Computed values

In the lab, unstrained LiAl (Fd-3m) shows a resistivity of 21 μΩ cm (295 K). In the lab, unstrained LiAl (NaTl type, Fd-3m) shows a resistivity of 10 μΩ cm (approximate value). With DFT-PBEsol, we obtain for β-lithium aluminide ((001) biaxial strain, ε = -2%) a phonon resistivity ρph perpendicular to c at T = 300 K of 32.02 uOhm cm, a phonon-limited electrical resistivity ρc at 300 K of 27.74 uOhm cm, an electron-phonon interaction constant lambda of 0.272 and a mean free path le of conduction electrons at 300 K of 12.49 nm.
With DFT (r2SCAN), we obtain for γ-VH2 in Fm-3m (-1.5% biaxial strain in the (001) plane, other dimensions held) a phonon resistivity ρph perpendicular to c at T = 300 K of 13.49 uOhm cm, a phonon-limited electrical resistivity ρc at 300 K of 12.23 uOhm cm, an electron-phonon interaction constant lambda of 0.346 and a mean free path le of conduction electrons at 300 K of 5.459 nm.
When unstrained Cu (Fm-3m) is measured, the electron–phonon coupling constant is 0.13 (tunnelling). When unstrained Cu (fcc, Fm-3m) is measured, the resistivity is 1.7 μΩ cm (bulk) and the resistivity is 1.71 μΩ cm (300 K). Calculations on copper ((001) biaxial strain, ε = +0.8%) with DFT-PBEsol yield a phonon resistivity ρph perpendicular to c at T = 300 K of 1.683 uOhm cm, a phonon-limited electrical resistivity ρc at 300 K of 1.694 uOhm cm, an electron-phonon interaction constant lambda of 0.119 and a mean free path le of conduction electrons at 300 K of 40.03 nm.
Experimentally, SnAs (Fm-3m) has a resistivity of 50 μΩ cm (298 K). Experimentally, SnAs (NaCl-type (rock salt), Fm-3m) has an electron–phonon coupling constant of 0.7 (by McMillan's formula, heat capacity with McMillan formula). With DFT-PBEsol, we obtain for tetragonal tin monoarsenide in I4mm, tetragonal a phonon resistivity ρph perpendicular to c at T = 300 K of 6.976 uOhm cm, a phonon-limited electrical resistivity ρc at 300 K of 44.89 uOhm cm, an electron-phonon interaction constant lambda of 0.407 and a mean free path le of conduction electrons at 300 K of 12.99 nm.
Measurements on unstrained Ni3S2Sn2 (R-3m) find a resistivity of 40 μΩ cm (polycrystal, 98% dense, 300 K, Linseis LSR3-800). With DFT-PBEsol, we obtain for shandite Ni3S2Sn2 ((0001) biaxial strain, ε = +0.75%) a phonon resistivity ρph perpendicular to c at T = 300 K of 36.83 uOhm cm, a phonon-limited electrical resistivity ρc at 300 K of 83.27 uOhm cm, an electron-phonon interaction constant lambda of 0.402 and a mean free path le of conduction electrons at 300 K of 5.872 nm.
With DFT (r2SCAN), we obtain for MoGe in P-6m2 a phonon resistivity ρph perpendicular to c at T = 300 K of 21.69 uOhm cm, a phonon-limited electrical resistivity ρc at 300 K of 9.285 uOhm cm, an electron-phonon interaction constant lambda of 0.177 and a mean free path le of conduction electrons at 300 K of 14.03 nm.
Calculations on SnP in I4mm with DFT-PBEsol yield a phonon resistivity ρph perpendicular to c at T = 300 K of 5.612 uOhm cm, a phonon-limited electrical resistivity ρc at 300 K of 28.58 uOhm cm, an electron-phonon interaction constant lambda of 0.357 and a mean free path le of conduction electrons at 300 K of 15.95 nm.
Experiment gives unstrained LaRhSi3 (BaNiSn3 type, I4mm) an electron–phonon coupling constant of 0.5 (by McMillan's formula). Calculations on tetragonal LaRhSi3 in I4mm, tetragonal (keeping the LaRhGe3 lattice) with DFT-PBEsol yield a phonon resistivity ρph perpendicular to c at T = 300 K of 36.41 uOhm cm, a phonon-limited electrical resistivity ρc at 300 K of 38.88 uOhm cm, an electron-phonon interaction constant lambda of 0.521 and a mean free path le of conduction electrons at 300 K of 5.560 nm.
Calculations on tetragonal AgAl4 in I4/m, tetragonal (keeping the CuAl4 lattice) with DFT-PBEsol yield a phonon resistivity ρph perpendicular to c at T = 300 K of 5.120 uOhm cm, a phonon-limited electrical resistivity ρc at 300 K of 4.279 uOhm cm, an electron-phonon interaction constant lambda of 0.395 and a mean free path le of conduction electrons at 300 K of 15.85 nm.
With DFT-PBEsol, we obtain for trigonal AgAl in P3m1, trigonal a phonon resistivity ρph perpendicular to c at T = 300 K of 8.832 uOhm cm, a phonon-limited electrical resistivity ρc at 300 K of 9.421 uOhm cm, an electron-phonon interaction constant lambda of 0.426 and a mean free path le of conduction electrons at 300 K of 14.79 nm.
With DFT (r2SCAN), we obtain for hexagonal Au2Cs in P6/mmm, hexagonal a phonon resistivity ρph perpendicular to c at T = 300 K of 9.928 uOhm cm, a phonon-limited electrical resistivity ρc at 300 K of 557.8 uOhm cm, an electron-phonon interaction constant lambda of 0.194 and a mean free path le of conduction electrons at 300 K of 18.98 nm.
With DFT-PBEsol, we obtain for TiTaNb2 in P4mm (on the lattice of TiTaMo2) a phonon resistivity ρph perpendicular to c at T = 300 K of 30.70 uOhm cm, a phonon-limited electrical resistivity ρc at 300 K of 39.94 uOhm cm, an electron-phonon interaction constant lambda of 1.659 and a mean free path le of conduction electrons at 300 K of 1.573 nm.
With DFT-PBEsol, we obtain for L12 ScAl3 in Pm-3m (+0.8% biaxial strain in the (111) plane) a phonon resistivity ρph perpendicular to c at T = 300 K of 6.848 uOhm cm, a phonon-limited electrical resistivity ρc at 300 K of 6.728 uOhm cm, an electron-phonon interaction constant lambda of 0.201 and a mean free path le of conduction electrons at 300 K of 20.85 nm.
Calculations on rhombohedral ordered Zr0.5Ti0.5N in R3m, rhombohedral with DFT-PBEsol yield a phonon resistivity ρph perpendicular to c at T = 300 K of 25.28 uOhm cm, a phonon-limited electrical resistivity ρc at 300 K of 29.78 uOhm cm, an electron-phonon interaction constant lambda of 0.488 and a mean free path le of conduction electrons at 300 K of 5.279 nm.
When unstrained Ta (Im-3m) is measured, the resistivity is 12.5 μΩ cm and the electron–phonon coupling constant is 0.65 (empirical value). With DFT-PBEsol, we obtain for body-centered cubic elemental tantalum ((001) biaxial strain, ε = +1%) (remark: doubtful) a phonon resistivity ρph perpendicular to c at T = 300 K of 13.20 uOhm cm and an electron-phonon interaction constant lambda of 0.958.
In experiments on ScB2 (P6/mmm), the resistivity is 55 μΩ cm (293 K, approximate, read from a figure) and the resistivity is 15 μΩ cm (295 K). Calculations on AlB2-type ScB2 in P6/mmm with DFT-PBEsol yield a phonon resistivity ρph perpendicular to c at T = 300 K of 7.466 uOhm cm, a phonon-limited electrical resistivity ρc at 300 K of 8.694 uOhm cm, an electron-phonon interaction constant lambda of 0.303 and a mean free path le of conduction electrons at 300 K of 13.82 nm.